First-principles data

Crystal, Space group, Functional, Volume [Å³/atom], expt.
W2RuPt, Pmm2, r²SCAN, 15, -
RbCdCO3F, "P-6, #174", r²SCAN, 15, "RbCdCO3F (P-6c2): volume = 15.23 Å³/atom (293 K, diffraction)"